Simulation summary

Task: estimate the r2SCAN+rVV10 result for 6H hexagonal perovskite Ba3O9SrTa2.
Answer: heat of formation -3.33 eV atom⁻¹

Q: What does GGA-PBEsol give for stishovite (silicon dioxide)?
A: The incompressibility is 294 GPa.
As measured, it has a bulk modulus of 300 GPa (stishovite, isothermal).

Task: estimate the GW (G₀W₀@PBEsol) result for NaLiS [F-43m].
Answer: computed energy gap 4.82 eV

Task: estimate the r2SCAN meta-GGA result for Zr2Cu [I4/mmm].
Answer: phonon-limited resistivity at room temperature along the most conductive direction (r2SCAN) 31.67 μΩ cm, maximum-to-minimum directional resistivity ratio from the r²SCAN functional 1.31, ρ_ph(77 K) from Ziman's formula with r2SCAN 6.83 μΩ cm, phonon-limited temperature coefficient of resistivity α (r2SCAN, 300 K) 0.348 % per K, Drude relaxation time at room temperature (r2SCAN) 9.7 fs and ħω_p (r²SCAN) 3.83 eV

Task: estimate the DFT-LDA result for cadmium telluride ((001) in-plane biaxial strain of +1.5%, no out-of-plane cell relaxation).
Answer: hole effective mass m_h* harmonically averaged over directions 0.117 mₑ, strain energy 4.014 meV per atom and half-trace of the in-plane stress tensor (compression negative) 1.407 GPa
Measurements on unstrained CdTe (zincblende, F-43m) find a hole mass of 0.63 m_e (300 K).

Q: What does r2SCAN meta-GGA give for InAl3O6 [R3]?
A: The heat of formation is -2.88 eV atom⁻¹.

Task: estimate the GGA-PBE result for CMo2N2Ta [No. 156].
Answer: DOS within ~0.2 eV of E_F 0.328 states/eV per atom

Task: estimate the rev-vdW-DF2 result for Mo3S4Se4W [No. 6] ((001) plane strained biaxially by +2%).
Answer: computed minimum vertical band gap 0.902 eV

Task: estimate the r2SCAN meta-GGA result for BaI2Cl4 [I4/mmm].
Answer: atomic volume 38.3 A^3/atom

Q: What does r2SCAN meta-GGA give for CaHO4V [No. 8]?
A: The atomic volume is 11.3 A^3/atom.

Task: estimate the HSE06 hybrid DFT result for GeLi2O6W [No. 146].
Answer: atomic volume 9.4 A^3/atom

Q: What does r2SCAN+rVV10 give for B2MnO6V [No. 2]?
A: The maximum magnetic moment on an individual atom is 3.52 μB, the μ_0M is 0.00 T and the FM stabilisation energy against the most favourable competing order is -4 meV per magnetic atom.

Task: estimate the HSE06@PBE result for Al2InN3 [No. 119] ((001) plane strained biaxially by -4.5%).
Answer: computed energy gap 2.95 eV

Q: What does r2SCAN meta-GGA give for Cl3Sn [No. 148]?
A: The atomic volume is 27.7 A^3/atom.

Q: What does r2SCAN meta-GGA give for GeLa2NiP [No. 194] (remark: the magnetic order is undecided)?
A: The maximum magnetic moment on an individual atom is 0.25 μB, the μ_0M is 0.04 T, the absolute spin polarisation at the Fermi level is 51 % and the FM stabilisation energy against the most favourable competing order is 1 meV per magnetic atom.

Task: estimate the r2SCAN meta-GGA result for Sc3ZnB4 [Pmmm].
Answer: net spin moment 0.00 μB/atom

Q: What does GGA-PBE give for B3Y [No. 55]?
A: The density is 4.37 g/cc, the cohesive energy per atom is 6.19 eV atom⁻¹ and the DOS at E_F is 0.21 per eV per atom.

Task: estimate the HSE06@PBE result for MgO2Zn [No. 115].
Answer: computed energy gap 3.74 eV
Experiment gives Mg0.5Zn0.5O (alloy) a band gap of 4.5 eV (film, metastable solid solution).

Q: What does DFT-LDA give for rock-salt niobium monocarbide?
A: The atomic volume is 10.9 A^3/atom.
In experiments on it, the volume is 11.16 Å³/atom (diffraction).

Task: estimate the GGA-PBEsol result for AuPdSbSn [No. 156].
Answer: elastic stiffness constant C13 74.79 GPa, elastic stiffness constant C33 188.1 GPa, elastic stiffness constant C44 33.65 GPa, Drude plasma energy ħω_p averaged over directions 6.468 eV, basal-plane Drude plasma energy ħω_p 6.894 eV and ħω_p,c 5.518 eV

Task: estimate the HSE06@PBE result for rock-salt MgS [Fm-3m] (+3% uniaxial strain along [001], other dimensions held).
Answer: computed energy gap 3.70 eV

Task: estimate the GGA-PBEsol result for alpha-diplatinum silicide ((001) plane strained biaxially by -1.5%).
Answer: atomic volume 15.1 A^3/atom
Measurements on unstrained Pt2Si (I4/mmm) find a volume of 15.49 Å³/atom (diffraction).

Q: What does GW (G₀W₀@PBE) give for BeCdSSe [No. 156] ((0001) plane strained biaxially by -1.5%)?
A: The computed minimum vertical band gap is 1.832 eV.

Q: What does r2SCAN+rVV10 give for AuCsI2 [No. 62]?
A: The net spin moment is 0.00 μB/atom.